DFT results

Formula & Symmetry & System & measured & Theory & Remark & Result \\
\hline
Pm-3m TmTl(110) on top of Pm-3n Nb3Ge(110) & - & - & - & r2SCAN+rVV10 & - & work of separation per unit area 2.88 J m-2; minimum distance across the interface d_min 2.86 Å; work function of TmTl minus that of Nb3Ge 0.19 eV \\
W2CoPt8 & C2/m, #12 & - & - & r2SCAN meta-GGA & - & magnitude of ms(Co) with SOC 2.20 Bohr magnetons; total spin magnetization with SOC 2.28 μB per formula unit \\
La3WN5 & I4/mcm & electrons & - & HSE06 with spin–orbit coupling & - & thermoelectric power (TEP) at 300 K with doping of 1e+18 per cubic centimetre -632 μV/K; thermoelectric power (TEP) at 300 K with doping of 1e+19 per cubic centimetre -435 μV/K; thermoelectric power (TEP) at 300 K with doping of 1e+20 per cubic centimetre -246 μV/K; thermoelectric power (TEP) at 300 K with doping of 1e+21 per cubic centimetre -91 μV/K \\
Ti8Co2PdSb4 & C2, #5 & substitutional Ta impurity at the Ti site (Ta_Ti), 1 out of 16 & - & GGA-PBEsol & - & density of states N(E) averaged over approximately EF ± 0.4 eV 0.930 states/eV per atom \\
CO2 & P42/mnm, #136 & external pressure of 4 GPa & CO2 (Pa-3) at ambient pressure: volume = 14.82 Å³/atom (150 K, diffraction) & DFT-LDA & - & atomic volume 10.4 Å3/atom \\
Ra4LuIr3O12 & R-3m, #166 & - & - & r2SCAN meta-GGA & - & Vzz at the Lu nucleus 4.03 ×10²¹ V/m²; EFG asymmetry parameter η at the Lu site 0.00; absolute value of eQV_zz/h at the lutetium nucleus 340 MHz; highest Lu NQR frequency 72.9 MHz \\
CaNiAuSi2 & I-4m2, #119 & - & - & r2SCAN meta-GGA & - & absolute value of eQV_zz/h at the nickel nucleus 0.681 MHz; highest Ni NQR frequency 0.341 MHz \\
IrAuSn4 & P4/mmm, #123 & (101) facet, film 7.5 angstroms in thickness & - & r2SCAN meta-GGA & - & surface energy 0.52 J m-2 \\
RuRh5B4 & C2/m & - & - & r2SCAN meta-GGA & - & mean Bader atomic volume of ruthenium 13.1 Å³; mean Bader atomic volume of rhodium 14.2 Å³; mean Bader atomic volume of boron 6.7 Å³ \\
ordered VW0.5Mo0.5 & P4/mmm, #123 & - & - & r2SCAN meta-GGA & - & reflectance dip wavelength 410 nm; reflectivity at the dip 54 % \\
Be2SiO4 & I-42m & - & - & r2SCAN meta-GGA & - & r2SCAN high-frequency relative permittivity 2.84 \\
LaCuOTe & P4/nmm, #129 & - & band gap = 2.3 eV (ZrCuSiAs type, direct) & r2SCANh & - & computed direct band gap 2.17 eV \\
CeTh3O8 & Pm-3m, #221 & (111) facet & - & r2SCAN meta-GGA & - & surface energy 0.94 J m-2 \\
alpha-cristobalite GeO2 & P41212 & self-trapped electron & - & r2SCAN meta-GGA & no self-trapped carrier was found & polaron stabilization energy 0.00 eV \\
Y3Ga8 & C2/m & - & - & r2SCAN meta-GGA & - & Y 4d orbital occupancy per atom 2.1; DOS-weighted average of E − EF over occupied Y 4d states -2.36 eV; Ga 4s orbital occupancy per atom 1.0; DOS-weighted average of E − EF over occupied Ga 4s states -7.23 eV; Ga 4p orbital occupancy per atom 2.2; DOS-weighted average of E − EF over occupied Ga 4p states -3.48 eV \\
Hf7ZrO16 & P1 & electrons & - & r2SCAN with spin–orbit coupling & - & thermoelectric power (TEP) at 900 K with doping of 1e+18 per cubic centimetre -796 μV/K; thermoelectric power (TEP) at 900 K with doping of 1e+19 per cubic centimetre -597 μV/K; thermoelectric power (TEP) at 900 K with doping of 1e+20 per cubic centimetre -399 μV/K; thermoelectric power (TEP) at 900 K with doping of 1e+21 per cubic centimetre -203 μV/K \\